orthorhombic FrCs₃Br₄ in Cmmm, No. 65
functional: PET-MAD-S 1.6 (machine-learned potential)
volume: 50.0 Å³/atom

hexagonal Te₂Se in P6₃mc, No. 186, Cmc2₁ starting structure
functional: rev-vdW-DF2
volume: 30.0 Å³/atom

FrAgInF6 in P-1
functional: r2SCAN meta-GGA
volume: 18.7 Å³/atom

Ba3Mg3SbAs2H3 in R3
functional: PET-OMAD-S (machine-learned potential)
volume: 22.8 Å³/atom

tetragonal Na₂ReF₆ in P4₂/mnm, No. 136
functional: r2SCAN meta-GGA
volume: 14.1 Å³/atom

tetragonal lutetium oxide iodide in P4/nmm, No. 129
functional: r²SCAN+D3(BJ)
volume: 22.7 Å³/atom
experiment: volume 22.80 Å³/atom (293 K, diffraction)

tetragonal Zr₃Ta₁₄Mn₁₃ in P4/mmm, No. 123
functional: r2SCAN meta-GGA
volume: 15.2 Å³/atom

NbNiSn in F-43m, at 3 GPa
functional: MACE-MPA-0 (machine-learned potential)
volume: 17.6 Å³/atom